Ni9 Sr2 Y1 [R-3m]; r2SCAN+SOC; μ_orb of Y (spins ∥ c) -0.003 μB
ScCo2Sn [Fm-3m]; OFR2; volume per atom 14.4 Å3/atom [experimental value: volume = 14.81 Å³/atom (diffraction)]
Y2Ru2In3 [C2/m]; r2SCAN meta-GGA; spectral position of the reflectivity minimum 580 nm; reflectivity at the dip wavelength 47 %
BaZnTe2O7 [Ama2], C on O's site, site 4b at 0.25 0.48 0.97, in the growth that favours it most; r2SCAN with HSE06 band edges (remark: further charges may be stable); formation energy at the VBM for charge state 0 6.01 eV
Ca2 O4 Pt1 [Cmmm]; HSE06 hybrid DFT; volume per atom 14.4 Å3/atom
Ba2 Cr2 O6 Sr1 [I4/mmm]; r2SCAN+U; energy above the ground-state hull 18 meV/atom; calculated density 5.76 g/cm³
Sn2Si5C [I-4], +1.2% biaxial strain in the (001) plane; r2SCAN meta-GGA; ΔE vs. the undeformed cell 2.758 meV/atom; avg. in-plane stress (+ = tension) 1.857 GPa
C10H8CdClN3O2 [P-1]; r2SCAN+rVV10; G-modulus 4.0 GPa; modulus of elasticity in tension 10.8 GPa; Poisson's ratio 0.34; calculated density 2.13 g/cm³; bulk modulus 10.5 GPa; universal anisotropy 6.7
a-Hf0.8Sc0.2O1.38N0.35 in contact with GaN; r2SCAN with hybrid band edges (remark: a learned potential made the glass; this method failed a lab check: barrier for electrons); conduction band offset of Hf0.8Sc0.2O1.38N0.35 with respect to GaN 1.147 eV
F1 La1 S1 [P4/nmm], Br dopant on a F site, with 12.5% bromine; HSE06 hybrid DFT; theoretical largest eigenvalue gap in the neighborhood of the Fermi level 2.018 eV; theoretical electronic gap between occupied and empty levels 2.018 eV [experimental value: undoped F1 La1 S1 (P4/nmm): band gap = 2.8 eV (optical absorption edge)]
hcp Ru [P63/mmc]; PBEsol+DMFT; highest long-lived on-site d-electron moment in the paramagnetic (PM) phase 0.057 μB; largest instantaneous d-shell magnetic moment 1.585 μB; quasi-particle mass in units of the bare band mass 1.179
Au1 Pd1 Zn1 [I4mm]; r2SCAN+rVV10; theoretical E_gap 0.00 eV
RbK2Mn2F7 [I4/mmm]; r2SCAN+U and HSE06; electronic dielectric constant 2.11; lattice contribution to the permittivity ε_latt 7.41; refr. index 1.45; birefringence 0.007; normal-incidence reflectance below the band gap 0.034; αel 12.4 Å³ per formula unit
F8 Mg1 Ni3 [R-3m]; r2SCAN+U+rVV10 shifted to the HSE06 gap; n(E ⊥ c) at 589 nm 1.55; refractive index at 589 nm for light polarized along c 1.48
Pd1 Ti4 V1 [C2/m]; r2SCAN meta-GGA; net spin moment 0.00 μB per atom
Ta6MnAl [Pm-3]; r2SCAN meta-GGA; enthalpy of formation -0.10 eV atom⁻¹
RuZn2Si [P63/mmc]; r2SCAN meta-GGA; product of resistivity and electron mean free path along the least favourable axis 22.7 ×10⁻¹⁶ Ω m²
C21H12 [R3c]; r2SCAN+rVV10; bulk-to-shear modulus ratio 2.07; P-wave velocity VP 3.74 km/s; shear-wave speed cs 2.03 km/s; average elastic wave velocity vm 2.26 km/s; Debye characteristic temperature 326 K; minimum lattice thermal conductivity 1.0 W/(m·K)
Ca3Ga2P4 [C2/c], P on Ga's site; r2SCAN with HSE06 band edges (remark: further charges may be stable); zero-phonon line for hole capture in charge state -2 1.01 eV; reorganisation energy λ for hole capture by a centre of charge -2 0.43 eV; average phonon energy for hole capture in charge state -2 26 meV; lower bound to the Huang-Rhys S factor for hole capture at a centre in charge state -2 16.5; classical barrier for nonradiative hole capture in charge state -2 0.19 eV; emission maximum assuming radiative hole capture by a center of charge -2 0.58 eV
Mg2 Mn1 Pd3 [C2/m]; r2SCAN meta-GGA; net spin moment 0.00 μB per atom
Ta1 Te4 Ti1 [P2/m]; r2SCAN+rVV10; reflectivity at 450 nm 31 %; reflectivity at 550 nm 29 %; reflectivity at 633 nm 31 %; reflectivity at 650 nm 34 %
Br6 Ti1 U1 [C2/m]; r2SCAN+U+rVV10; uranium 6d occupation number per atom 2.1; uranium 5f occupation number per atom 2.9; occupied U 5f band center relative to the valence band maximum -0.89 eV; titanium 3d occupation number per atom 2.6; occupied Ti 3d band center relative to the valence band maximum -1.58 eV; bromine 4p occupation number per atom 5.3
Ag2 Fe1 Se4 Sn1 [Pmn2_1]; r2SCAN+rVV10; electron effective mass along a 0.18 m₀; electron effective mass along c 0.21 m₀; electron effective mass along the b axis 0.42 m₀
Bi4 O12 Ti3 [Aea2]; r2SCAN meta-GGA (remark: has imaginary modes; without LO-TO splitting); ω_max(Γ) 847 cm⁻¹
Al1 Ga1 Mn2 Rh2 Ti2 [P-4m2], neutral Ti-site vacancy (site 1 of 2), 32-atom supercell, referenced to the pure elements; r2SCAN meta-GGA (remark: doubtful: the cells may be in different spin or electronic states, so their differences needn't come from the stated change); ΔEf -0.36 eV
As2 B1 In4 P1 Sb2 [Cm]; DFT (PBEsol) (remark: without LO-TO splitting); ω_max(Γ) 573 cm⁻¹
hexagonal perovskite Ba3MgSb2O9; r2SCAN meta-GGA; E(VB) − E(VB−1) 0.00 eV
Au1 Y1 Zn4 [P-6m2]; r2SCAN meta-GGA; perceptual lightness L* 77; CIELAB a* 4; yellowness (b*) -1; CIELAB chroma C* 4
Al1 C4 N1 Si4 [P3m1]; the RPA on formation and cohesion (on r2SCAN's orbitals); energy of formation from the elements within the RPA -0.58 eV atom⁻¹; cohesive energy in the random-phase approximation 6.00 eV atom⁻¹
Cs2TaBr5Cl [I4mm]; r2SCAN+rVV10; electron effective mass in the ab plane 2.4 m₀; electron effective mass along c 1.3 m₀
zircon-type YAsO4 [I41/amd], (100) surface, ending in O over YAsO2, from the bulk band edges; HSE06 hybrid DFT; surface ionization energy 9.05 eV
Al1 Mn1 O5 Si1 [Pnnm]; r2SCAN+U; stiffness coefficient c44 77.9 GPa; stiffness coefficient c55 58.0 GPa; stiffness coefficient c66 104 GPa